[HSE12s] FeHfPd6 in P4/mmm, -0.8% biaxial strain in the (001) plane: average DOS within approximately ±0.2 eV of the Fermi level = 0.183 states/eV per atom, spin polarization P close to the Fermi level = 3.55 %, largest local magnetic moment (spin contribution) = 4.088 μB
[LDA] Ge4VW in C2/m, -0.8% biaxial strain in the (100) plane: average DOS within approximately ±0.2 eV of the Fermi level = 0.384 states/eV per atom
[r2SCAN] HgScAu2Si2 in P-6m2, +4.5% biaxial strain in the (0001) plane, other dimensions held: average DOS within approximately ±0.2 eV of the Fermi level = 0.297 states/eV per atom, strain energy = 45.75 meV atom⁻¹, mean in-plane stress σ∥ (positive = tensile) = 7.132 GPa
[PBEsol] Cu4Ti3 in I4/mmm, -1.2% biaxial strain in the (001) plane: average DOS within approximately ±0.2 eV of the Fermi level = 0.518 states/eV per atom, spin polarization P close to the Fermi level = 0.07 %, largest local magnetic moment (spin contribution) = 0.255 μB, strain energy = 3.052 meV atom⁻¹; vs experiment: unstrained Cu4Ti3 (I4/mmm): ordered moment 0.17 μB (single crystal, for Ti, 5 K, single-crystal neutron diffraction)
[rev-vdW-DF2] NbS6TiV in R3, on the lattice of VHfNbS6: average DOS within approximately ±0.2 eV of the Fermi level = 0.562 states/eV per atom, spin polarization P close to the Fermi level = 48.52 %, largest local magnetic moment (spin contribution) = 1.198 μB
[r²SCAN+SOC] MoRh8Ta in Cmmm, +2% biaxial strain in the (001) plane: average DOS within approximately ±0.2 eV of the Fermi level = 1.078 states/eV per atom
[r2SCAN] AuLa in Cmcm: average DOS within approximately ±0.2 eV of the Fermi level = 0.690 states/eV per atom, average band velocity magnitude at EF = 4.694 10⁵ m/s, direction-averaged ωp = 4.052 eV, orientation-averaged ρλ product = 16.99 10⁻¹⁶ Ω m²
[r2SCAN] Ti3Ru in Cmcm: average DOS within approximately ±0.2 eV of the Fermi level = 0.893 states/eV per atom
[r2SCAN] Lu3SSb2 in P-3m1, on the lattice of Sc3Sb2S: average DOS within approximately ±0.2 eV of the Fermi level = 0.231 states/eV per atom, direction-averaged ωp = 3.773 eV, ab-plane unscreened plasma frequency = 4.213 eV, c-axis Drude plasma frequency = 2.685 eV, orientation-averaged ρλ product = 25.34 10⁻¹⁶ Ω m², product of resistivity and electron mean free path in the ab plane = 20.47 10⁻¹⁶ Ω m²
[r2SCAN] Cu2N2Ti in P-3m1: average DOS within approximately ±0.2 eV of the Fermi level = 0.184 states/eV per atom, Hill-averaged shear modulus GH = 93.60 GPa, polycrystalline Young's modulus (Hill) = 241.5 GPa, C11 = 379.5 GPa, C12 = 123.5 GPa, C13 = 132.2 GPa
[r2SCAN] SrLa2 in P-3m1: average DOS within approximately ±0.2 eV of the Fermi level = 1.371 states/eV per atom, average band velocity magnitude at EF = 2.399 10⁵ m/s
[LDA] AlMnSSb in R3m (remark: not the ground state): average DOS within approximately ±0.2 eV of the Fermi level = 0.220 states/eV per atom, average band velocity magnitude at EF = 1.461 10⁵ m/s, spin polarization P close to the Fermi level = -75.36 %, largest local magnetic moment (spin contribution) = 4.155 μB
[BEEF-vdW] Co4NiRh3 in Pm: average DOS within approximately ±0.2 eV of the Fermi level = 1.322 states/eV per atom, spin polarization P close to the Fermi level = -27.29 %, largest local magnetic moment (spin contribution) = 1.852 μB
[r²SCAN+SOC] S2Sc3 in R-3m: average DOS within approximately ±0.2 eV of the Fermi level = 0.854 states/eV per atom
[LDA (VWN)] CuMo3 in Immm: average DOS within approximately ±0.2 eV of the Fermi level = 0.798 states/eV per atom, average band velocity magnitude at EF = 4.030 10⁵ m/s
[r2SCAN] NbIr2 in I4/mmm: average DOS within approximately ±0.2 eV of the Fermi level = 1.327 states/eV per atom, average band velocity magnitude at EF = 2.939 10⁵ m/s